[r2SCAN] tetragonal Si3C in P-4m2: heat capacity at constant pressure at 300 K = 71.6 J/(mol K), specific heat at 300 K = 0.743 J/(g K), electrons part of heat capacity = 0.4 J/(mol K)
[r2SCAN] tetragonal LaRuSi in P4/nmm: energy above hull = 0.0 meV/atom, cohesive energy = 5.81 eV/atom, states at Fermi level = 0.73 per eV per atom, unenhanced Sommerfeld coefficient = 5.19 mJ/(mol K²), density = 6.86 g/cm³
[r2SCAN] rhombohedral Rh2ZnB in R3m: energy above hull = 109 meV/atom, cohesive energy = 5.01 eV/atom, states at Fermi level = 0.46 per eV per atom, unenhanced Sommerfeld coefficient = 4.36 mJ/(mol K²), density = 9.50 g/cm³
[r2SCAN] tetragonal TiPd9Zn2 in P4/mmm: energy above hull = 38 meV/atom, cohesive energy = 4.16 eV/atom, states at Fermi level = 0.84 per eV per atom, unenhanced Sommerfeld coefficient = 23.8 mJ/(mol K²), density = 10.76 g/cm³
[r2SCAN] triclinic Ba6Mg11F34 in P-1: isochoric heat capacity (50 K) = 194 J/(mol K), isochoric heat capacity (100 K) = 505 J/(mol K), isochoric heat capacity (200 K) = 903 J/(mol K), isochoric heat capacity (298 K) = 1071 J/(mol K), isochoric heat capacity (600 K) = 1214 J/(mol K), isochoric heat capacity (1000 K) = 1250 J/(mol K)
[r2SCAN] tetragonal Mg2ZrFeRh4 in P4/mmm: energy above hull = 14 meV/atom, cohesive energy = 5.07 eV/atom, states at Fermi level = 0.19 per eV per atom, unenhanced Sommerfeld coefficient = 3.60 mJ/(mol K²), density = 8.42 g/cm³
[r2SCAN] hexagonal La3Ni2In3 in P-62m: energy above hull = 96 meV/atom, cohesive energy = 4.01 eV/atom, states at Fermi level = 0.74 per eV per atom, unenhanced Sommerfeld coefficient = 13.92 mJ/(mol K²), density = 7.27 g/cm³
[r2SCAN] fluorite-type CuAl2: energy above hull = 0.0 meV/atom, cohesive energy = 3.90 eV/atom, states at Fermi level = 0.27 per eV per atom, unenhanced Sommerfeld coefficient = 1.92 mJ/(mol K²), density = 4.14 g/cm³; vs lab value: CuAl2 (khatyrkite, I4/mcm): density 4.42 g/cm³ (calculated from X-ray cell, natural crystal with minor Zn)
[PBEsol+DMFT] tetragonal Zr2Fe: electronic heat capacity coefficient γ = 7.551 mJ/(mol K²)
[r2SCAN, harmonic] cubic CuZn7 in Fm-3m: ratio of the lowest phonon gap's upper edge to its lower (1 if there is no gap) by r2SCAN = 1, zero-point energy by r2SCAN = 24.1 meV per atom, vibrational entropy at 298 K by r2SCAN = 308.8 J/(mol K)
[r2SCAN] Y2AlSiC in P21/m: energy above hull = 63 meV/atom, cohesive energy = 5.43 eV/atom, states at Fermi level = 0.34 per eV per atom, unenhanced Sommerfeld coefficient = 3.95 mJ/(mol K²), density = 4.15 g/cm³
[r2SCAN] Ba2AuAl4Si3 in P-4m2: energy above hull = 90 meV/atom, cohesive energy = 3.96 eV/atom, states at Fermi level = 0.27 per eV per atom, unenhanced Sommerfeld coefficient = 6.5 mJ/(mol K²), density = 5.01 g/cm³, formation energy with spin-orbit coupling = -0.377 eV/atom
[r2SCAN, harmonic, at constant volume] orthorhombic TiO2 in Pbcn: harmonic heat capacity at 298 K by r2SCAN = 55.8 J/(mol K); vs lab value: TiO2 (rutile, P42/mnm): heat capacity 13.16 cal/(mol K) (298 K)
[r2SCAN+rVV10] amorphous Hf52Si48 oxynitride with 50% N (remark: a learned potential made the glass): vibrational entropy at 300 K = 1.97 k_B per atom, zero-point energy = 87.4 meV/atom
[PBEsol+DMFT] B19 MoIr in Pmma, uniaxial strain ∥ [001]: -3%: electronic heat capacity coefficient γ = 3.346 mJ/(mol K²)
[r2SCAN+rVV10] monoclinic K2In3Cl8 in C2/m: energy above hull = 61 meV/atom, cohesive energy = 3.16 eV/atom, states at Fermi level = 0.17 per eV per atom, unenhanced Sommerfeld coefficient = 5.2 mJ/(mol K²), density = 3.22 g/cm³
[r2SCAN] orthorhombic Na3Ca2TaO6 in Fddd: vibrational entropy (50 K) = 11 J/(mol K), vibrational entropy (100 K) = 52 J/(mol K), vibrational entropy (200 K) = 155 J/(mol K), vibrational entropy (298 K) = 244 J/(mol K), vibrational entropy (600 K) = 430 J/(mol K), vibrational entropy (1000 K) = 577 J/(mol K)
[PET-OMAD-S (machine-learned potential)] monoclinic ordered GaAs0.5P0.5 in Cm: mean linear thermal expansion coefficient at 300 K = 5.721 10⁻⁶/K, mean Grüneisen parameter at 300 K = 0.684, heat capacity at constant pressure at 300 K = 45.54 J/(mol K), entropy at 298.15 K = 61.38 J/(mol K); vs lab value: GaAs0.5P0.5 (alloy, F-43m): linear thermal expansion coefficient 5.91 10⁻⁶/K (lattice constant measurements)
[PBEsol with the coupling to phonons, with spin-orbit coupling] LaRhSn in P-62m: Sommerfeld coefficient γ, with spin-orbit coupling = 11.06 mJ/(mol K²); vs lab value: Sommerfeld coefficient 11.16 mJ/(mol K²) (from the heat capacity, on a single crystal)
[r2SCAN] orthorhombic VWIrPt in Pmmm: energy above hull = 61 meV/atom, cohesive energy = 6.79 eV/atom, states at Fermi level = 0.49 per eV per atom, unenhanced Sommerfeld coefficient = 4.64 mJ/(mol K²), density = 17.91 g/cm³, formation energy with spin-orbit coupling = -0.423 eV/atom
[r2SCAN] orthorhombic Ni2RhPd in Pmmm: energy above hull = 40 meV/atom, cohesive energy = 4.68 eV/atom, states at Fermi level = 0.93 per eV per atom, unenhanced Sommerfeld coefficient = 8.76 mJ/(mol K²), density = 10.7 g/cm³
[PET-OMAD-S (machine-learned potential)] tetragonal TiTe4 in P4/mcc: lowest optical phonon at the zone centre (negative if imaginary) = 63.36 cm⁻¹, mean linear thermal expansion coefficient at 300 K = 10.62 10⁻⁶/K, mean Grüneisen parameter at 300 K = 0.791, heat capacity at constant pressure at 300 K = 121.15 J/(mol K), entropy at 298.15 K = 204.10 J/(mol K)
[r2SCAN] orthorhombic La2Au3Ge5 in Ibam: energy above hull = 66 meV/atom, cohesive energy = 4.30 eV/atom, states at Fermi level = 0.29 per eV per atom, unenhanced Sommerfeld coefficient = 6.9 mJ/(mol K²), density = 9.62 g/cm³, formation energy with spin-orbit coupling = -0.568 eV/atom
[r2SCAN] tetragonal Sc2Mg3AgAu2 in P-4m2: energy above hull = 56 meV/atom, cohesive energy = 3.36 eV/atom, states at Fermi level = 0.50 per eV per atom, unenhanced Sommerfeld coefficient = 9.36 mJ/(mol K²), density = 7.31 g/cm³, formation energy with spin-orbit coupling = -0.515 eV/atom